Computed values

## γ′-TaCo₃, +1.5% biaxial strain in the (001) plane
EAM (force field) results
remark: without LO-TO splitting
highest zone-center phonon frequency: 283 cm⁻¹

## titanite-type CaGe₂O₅ (C2/c)
r²SCAN results
remark: without LO-TO splitting
highest zone-center phonon frequency: 876 cm⁻¹

## ZnAl₂GeN₄ (I4̄2m)
r²SCAN results
remark: without LO-TO splitting
highest zone-center phonon frequency: 747 cm⁻¹

## Pb₃GeO₅ (P4̄3m)
MACE-MPA-0 (machine-learned potential) results
remark: without LO-TO splitting
highest zone-center phonon frequency: 690 cm⁻¹

## ordered In₀.₅Ga₀.₅Se (R3m)
r²SCAN+D3(BJ) results
remark: without LO-TO splitting
highest zone-center phonon frequency: 297 cm⁻¹

## CaFe₃(CO₃)₄ (R3)
r²SCAN+U results
remark: without LO-TO splitting
highest zone-center phonon frequency: 1489 cm⁻¹

## HfZrMoAu (P4mm)
PBEsol results
remark: without LO-TO splitting
highest zone-center phonon frequency: 220 cm⁻¹

## ordered In₀.₈Al₀.₂Sb₀.₆As₀.₄ (Imm2), on the lattice of Ga4AlSb3As2
r²SCAN results
remark: without LO-TO splitting
highest zone-center phonon frequency: 389 cm⁻¹

## LiSrAl₃N₄ (P1̄)
r²SCAN results
remark: without LO-TO splitting
highest zone-center phonon frequency: 840 cm⁻¹

## ordered Ge₀.₂₅Si₀.₇₅ (I4̄2d)
Tersoff (force field) results
remark: without LO-TO splitting
highest zone-center phonon frequency: 526 cm⁻¹
measured: Ge0.25Si0.75 (diamond-type random alloy, Fd-3m): highest zone-centre phonon 502 cm⁻¹ (film, 300 K, Raman scattering)

## SbS₂ (C2/m)
r²SCAN+D3(BJ) results
remark: without LO-TO splitting
highest zone-center phonon frequency: 483 cm⁻¹

## orthorhombic CrB
LDA results
remark: without LO-TO splitting
highest zone-center phonon frequency: 850 cm⁻¹

## Y₃GaO₆ (Cmc2₁)
r²SCAN results
remark: without LO-TO splitting
highest zone-center phonon frequency: 676 cm⁻¹

## Ti₃IrO (I4/mcm)
r²SCAN results
remark: has imaginary modes; without LO-TO splitting
highest zone-center phonon frequency: 572 cm⁻¹

## Ta₃NbC₅ (Cm)
MACE-MPA-0 (machine-learned potential) results
remark: without LO-TO splitting
highest zone-center phonon frequency: 627 cm⁻¹

## RbScO₂ (R3̄m)
r²SCAN results
remark: without LO-TO splitting
highest zone-center phonon frequency: 526 cm⁻¹

## RuPd₂NiGe₂ (P4̄m2), +1.5% uniaxial strain along [001], other dimensions held
HSE06 results
remark: without LO-TO splitting
highest zone-center phonon frequency: 275 cm⁻¹

## Cd3Hg2Se2Te3 (Cm)
PBEsol results
remark: doubtful: it relaxed to a cell whose proportions differ from the given one's by over 8%; without LO-TO splitting
highest zone-center phonon frequency: 185 cm⁻¹

## Zn2SnTe2Se2 (P2), at 2 GPa
PET-MAD-S 1.6 (machine-learned potential) results
remark: without LO-TO splitting
highest zone-center phonon frequency: 223 cm⁻¹

## C₇H₇MnN₇O (Cc)
r²SCAN+rVV10 results
remark: without LO-TO splitting
highest zone-center phonon frequency: 3221 cm⁻¹

## ordered In₀.₅GaAl₀.₅O₃ (R3̄)
PET-OMat-S+D3(BJ) (machine-learned potential) results
remark: without LO-TO splitting
highest zone-center phonon frequency: 673 cm⁻¹

## ZrAg2 (I4/mmm)
r²SCAN results
remark: without LO-TO splitting
highest zone-center phonon frequency: 188 cm⁻¹

## Ag₃CuF₆ (P2₁/c)
r²SCAN results
remark: without LO-TO splitting
highest zone-center phonon frequency: 456 cm⁻¹

## TiTa₄Mo (C2/m), -1.5% uniaxial strain along [100]
r²SCAN results
remark: without LO-TO splitting
highest zone-center phonon frequency: 241 cm⁻¹